Q: What conventional cell volume has been measured for Mg2V2O7 (P-1, 22 atoms per cell, diffraction)?
A: 266.8 Å³, or 12.13 Å³ per atom.

Q: What conventional cell volume has been measured for Co (hcp, P63/mmc, 2 atoms per cell, 298 K)?
A: 22.2 Å³, or 11.10 Å³ per atom.

Task: give the experimental result for KMnP (P4/nmm, Z = 2, diffraction).
Answer: conventional cell volume 140.1 Å³, or 23.36 Å³ per atom

Task: give the experimental result for HgC2N4H4Cl2 (P21/c, Z = 4, 298 K, diffraction).
Answer: conventional cell volume 742.1 Å³, or 14.27 Å³ per atom

Q: What conventional cell volume has been measured for Cs2Mg2W3O12 (P213, 76 atoms per cell, 296 K, diffraction)?
A: 1287 Å³, or 16.94 Å³ per atom.

Q: What conventional cell volume has been measured for NaFeAs (tetragonal, P4/nmm, 6 atoms per cell, powder, diffraction)?
A: 109.8 Å³, or 18.30 Å³ per atom.

Task: give the experimental result for TlP5 (Pmc21, Z = 4, diffraction).
Answer: conventional cell volume 542.5 Å³, or 22.60 Å³ per atom

Task: give the experimental result for Nb (Im-3m, 2 atoms per cell, XRD).
Answer: conventional cell volume 35.91 Å³, or 17.96 Å³ per atom

Q: What conventional cell volume has been measured for KFe3(OH)6(SO4)2 (jarosite, R-3m, hexagonal axes, Z = 3)?
A: 798.2 Å³, or 10.23 Å³ per atom.

Q: What conventional cell volume has been measured for AlBMo (Cmcm, 12 atoms per cell, polycrystal, XRD)?
A: 139.1 Å³, or 11.59 Å³ per atom.

Q: What conventional cell volume has been measured for Ce2MgGe2 (P4/mbm, Z = 2, diffraction)?
A: 249.2 Å³, or 24.92 Å³ per atom.

Task: give the experimental result for BaSe (Fm-3m, Z = 4, diffraction).
Answer: conventional cell volume 287.5 Å³, or 35.94 Å³ per atom